Computed values

With harmonic phonons (r²SCAN, with PBEsol+U's Born charges), we obtain for Cu3Sr2O5 (No. 65) a harmonic vibrational entropy at 298 K from r2SCAN of 236 J/(mol K), a harmonic vibrational heat capacity at 298 K calculated with r2SCAN of 210 J/(mol K), a frequency of the top phonon branch at Γ at the r2SCAN level, ignoring LO-TO splitting of 584 cm⁻¹, a largest imaginary phonon frequency (r2SCAN, given as negative, 0 if none) of 0 cm⁻¹, a lowest zone-centre optical mode frequency calculated with r2SCAN (negative if imaginary) of 62 cm⁻¹ and a mode-averaged phonon frequency ω_avg from the r2SCAN meta-GGA of 280 cm⁻¹. Calculations on post-perovskite IrCaO3 with r²SCAN, harmonic yield a harmonic vibrational entropy at 298 K from r2SCAN of 92.5 J/(mol K), a frequency of the top phonon branch at Γ at the r2SCAN level, ignoring LO-TO splitting of 650 cm⁻¹, a largest imaginary phonon frequency (r2SCAN, given as negative, 0 if none) of 0 cm⁻¹, a lowest zone-centre optical mode frequency calculated with r2SCAN (negative if imaginary) of 89 cm⁻¹, a mode-averaged phonon frequency ω_avg from the r2SCAN meta-GGA of 353 cm⁻¹ and a phonon zero-point energy computed with the r2SCAN functional of 65.6 meV per atom. As measured, it has a highest zone-centre phonon of 712 cm⁻¹ (powder, Raman spectroscopy). With r²SCAN, harmonic, we obtain for NiMgPr2O6 (No. 11) a harmonic vibrational entropy at 298 K from r2SCAN of 195 J/(mol K), a frequency of the top phonon branch at Γ at the r2SCAN level, ignoring LO-TO splitting of 726 cm⁻¹, a largest imaginary phonon frequency (r2SCAN, given as negative, 0 if none) of 0 cm⁻¹, a lowest zone-centre optical mode frequency calculated with r2SCAN (negative if imaginary) of 65 cm⁻¹, a mode-averaged phonon frequency ω_avg from the r2SCAN meta-GGA of 348 cm⁻¹ and a phonon zero-point energy computed with the r2SCAN functional of 64.7 meV per atom. Calculations on Sc3GeS2 (No. 71) with r²SCAN, harmonic yield a harmonic vibrational entropy at 298 K from r2SCAN of 159.6 J/(mol K), a frequency of the top phonon branch at Γ at the r2SCAN level, ignoring LO-TO splitting of 293 cm⁻¹, a largest imaginary phonon frequency (r2SCAN, given as negative, 0 if none) of 0 cm⁻¹, a lowest zone-centre optical mode frequency calculated with r2SCAN (negative if imaginary) of 136 cm⁻¹, a mode-averaged phonon frequency ω_avg from the r2SCAN meta-GGA of 214 cm⁻¹ and a phonon zero-point energy computed with the r2SCAN functional of 39.8 meV per atom. With r²SCAN, harmonic, we obtain for HfTa2C2 (Immm) a harmonic vibrational entropy at 298 K from r2SCAN of 115.5 J/(mol K), a frequency of the top phonon branch at Γ at the r2SCAN level, ignoring LO-TO splitting of 648 cm⁻¹, a largest imaginary phonon frequency (r2SCAN, given as negative, 0 if none) of 0 cm⁻¹, a lowest zone-centre optical mode frequency calculated with r2SCAN (negative if imaginary) of 118 cm⁻¹, a mode-averaged phonon frequency ω_avg from the r2SCAN meta-GGA of 343 cm⁻¹ and a phonon zero-point energy computed with the r2SCAN functional of 63.8 meV per atom. Calculations on MgZn2Se3 (Cc) with r²SCAN, harmonic yield a harmonic vibrational entropy at 298 K from r2SCAN of 209.4 J/(mol K), a frequency of the top phonon branch at Γ at the r2SCAN level, ignoring LO-TO splitting of 298 cm⁻¹, a largest imaginary phonon frequency (r2SCAN, given as negative, 0 if none) of 0 cm⁻¹, a lowest zone-centre optical mode frequency calculated with r2SCAN (negative if imaginary) of 56 cm⁻¹, a mode-averaged phonon frequency ω_avg from the r2SCAN meta-GGA of 166 cm⁻¹ and a phonon zero-point energy computed with the r2SCAN functional of 30.9 meV per atom. Calculations on double perovskite NbScBa2O6 (No. 225) with r²SCAN, harmonic yield a harmonic vibrational entropy at 298 K from r2SCAN of 231 J/(mol K), a frequency of the top phonon branch at Γ at the r2SCAN level, ignoring LO-TO splitting of 794 cm⁻¹, a largest imaginary phonon frequency (r2SCAN, given as negative, 0 if none) of 0 cm⁻¹, a lowest zone-centre optical mode frequency calculated with r2SCAN (negative if imaginary) of 109 cm⁻¹, a mode-averaged phonon frequency ω_avg from the r2SCAN meta-GGA of 300 cm⁻¹ and a phonon zero-point energy computed with the r2SCAN functional of 55.7 meV per atom. With r²SCAN, harmonic, we obtain for SnHf2C MAX phase (No. 194) a harmonic vibrational entropy at 298 K from r2SCAN of 120.0 J/(mol K), a frequency of the top phonon branch at Γ at the r2SCAN level, ignoring LO-TO splitting of 583 cm⁻¹, a largest imaginary phonon frequency (r2SCAN, given as negative, 0 if none) of 0 cm⁻¹, a lowest zone-centre optical mode frequency calculated with r2SCAN (negative if imaginary) of 53 cm⁻¹, a mode-averaged phonon frequency ω_avg from the r2SCAN meta-GGA of 241 cm⁻¹ and a phonon zero-point energy computed with the r2SCAN functional of 44.8 meV per atom. With harmonic phonons (r²SCAN, with PBEsol+U's Born charges), we obtain for VZn2O4 (No. 74) a harmonic vibrational entropy at 298 K from r2SCAN of 137.9 J/(mol K), a harmonic vibrational heat capacity at 298 K calculated with r2SCAN of 136.5 J/(mol K), a frequency of the top phonon branch at Γ at the r2SCAN level, ignoring LO-TO splitting of 692 cm⁻¹, a largest imaginary phonon frequency (r2SCAN, given as negative, 0 if none) of 0 cm⁻¹, a lowest zone-centre optical mode frequency calculated with r2SCAN (negative if imaginary) of 86 cm⁻¹ and a mode-averaged phonon frequency ω_avg from the r2SCAN meta-GGA of 341 cm⁻¹.